AsGa<sub>2</sub>N in #115 | PET-OMAD-S (machine-learned potential) (remark: without LO-TO splitting) | highest zone-center phonon 471 cm-1
HgK<sub>4</sub>P<sub>2</sub> in #166 | PBEsol | lowest optical phonon at the zone centre (negative if imaginary) 52.22 cm⁻¹ | mean lattice thermal conductivity at 300 K 1.183 W/(m K) | lattice thermal conductivity across the c axis at 300 K 1.185 W/(m K) | lattice thermal conductivity along the c axis at 300 K 1.179 W/(m K) | mean lattice thermal conductivity at 300 K with a single isotope of each element 1.185 W/(m K)
N<sub>3</sub>PW in #15 | r²SCAN | density 8.50 g/cm³ | energy above competing phases -16 meV/atom | cohesive energy 5.65 eV/atom | states at Fermi level 0.05 per eV per atom
Cl<sub>6</sub>LiTl<sub>3</sub> in #148 | HSE06 | calculated least direct gap 3.11 eV
Cs2SnO2F2 in I4/mmm | r2SCAN+rVV10 | density 5.90 g/cm³ | energy above competing phases 97 meV/atom | cohesive energy 4.19 eV/atom
Ag<sub>3</sub>Mg<sub>4</sub>NiSb<sub>4</sub> in #215 | PBEsol | formation energy -0.30 eV/atom
tantalum-doped WSe<sub>2</sub> with a dopant concentration of 10^19.47 cm⁻³, grown at 1100 °C and anion share 0.6 | VASP (PBEsol) | log10 of the holes per cm³ 19.30 | log10 of the solubility per cm³ 21.21 | supersaturation -0.969 eV
Ag<sub>2</sub>InSr in #51 | linear response in PBEsol | electron-phonon coupling λ 0.39
Ir<sub>5</sub>P<sub>4</sub>Ru<sub>3</sub> in #215 | r²SCAN | density 13.60 g/cm³ | cohesive energy 6.12 eV/atom | states at Fermi level 0.73 per eV per atom
Ba<sub>2</sub>O<sub>6</sub>PtTi in #225 | r²SCAN | calculated band gap 1.27 eV
L12 LaPd<sub>3</sub> in #221, -2.4% biaxial strain in the (001) plane | r²SCAN (remark: without LO-TO splitting) | highest zone-center phonon 163 cm-1
Cu<sub>5</sub>Hf<sub>2</sub>In in #166 | r²SCAN | magnetic moment 0.00 μB/atom
rock-salt LaSe in Fm-3m | r²SCAN | electron-phonon coupling constant λ 0.459 | electrons' mean free path at 300 K 5.437 nm [lab value: electron–phonon coupling constant 0.42 (by McMillan's formula, quoted in Table S2 with specific-heat data)]
H<sub>3</sub>RhSr in #221 | linear response in r2SCAN | electron-phonon coupling λ in r2SCAN 0.22
CrGaO<sub>3</sub> in #161 | r2SCAN+U+rVV10, averaged at 300 K | mean hole mass 3.02 mₑ
cubic perovskite F<sub>3</sub>KMg | HSE06 | calculated least direct gap 9.91 eV
CRuTi<sub>2</sub> in #194 | AM05 | density of states within about 0.2 eV of the Fermi level 0.685 states/eV per atom
CaGa<sub>2</sub> in #166 | rev-vdW-DF2 | density of states within about 0.2 eV of the Fermi level 0.484 states/eV per atom | mean Fermi velocity 6.892 10⁵ m/s
wurtzite BP in #186 | LDA | electron effective mass 0.34 m_e [lab value: BP (zincblende, F-43m): electron mass 0.67 m_e (300 K)]
Cl<sub>12</sub>Co<sub>3</sub>Fe<sub>2</sub> in #162 | r2SCAN+U | largest atomic moment 4.06 μB | magnetisation 0.03 T | lead of parallel spins over the best other order -1 meV per magnetic atom
AsIn<sub>2</sub>N in #115 | PBEsol (remark: doubtful) | mean Fermi velocity 2.735 10⁵ m/s
Br<sub>6</sub>FeTh in #1, double counting: following, kelvin: 600 | PBEsol+DMFT at 600 K | magnetic ions' share of the states at the poorer edge of the gap by DMFT, taken as 0 if there is no gap or a wide band sets it 4 %
InGaTe5 in I-4, (100) surface, 7.9 Å film | RPBE | surface ionization energy 5.23 eV
3R-CaSi2 in R-3m, +1.2% uniaxial strain along [11-20] | PBEsol | electrons' mean free path at 300 K 13.36 nm
MgZnSe2 in P3m1 | LDA | lowest optical phonon at the zone centre (negative if imaginary) 51.24 cm⁻¹
NiPtSi<sub>2</sub> in #26 | PBE | formation energy -0.59 eV/atom
InN, +1% uniaxial strain along [0001] | HSE06 | calculated smallest direct gap 0.670 eV [lab value: unstrained InN (P63mc): band gap 0.7 eV (approximate)]
AgO in P42/mmc | MACE-MPA-0 (machine-learned potential) | lowest optical phonon at the zone centre (negative if imaginary) 91.78 cm⁻¹
CsIn in #227 | PBEsol | volume 36.9 Å³/atom
As<sub>2</sub>CuLiMn<sub>2</sub> in #137 | r²SCAN | density 5.37 g/cm³ | cohesive energy 3.41 eV/atom
BBaO<sub>4</sub>Sc in #174 | r²SCAN | density 4.41 g/cm³ | cohesive energy 6.62 eV/atom
AgC<sub>4</sub>Cs<sub>2</sub>Cu in #139 | HSE06 | calculated least direct gap 3.07 eV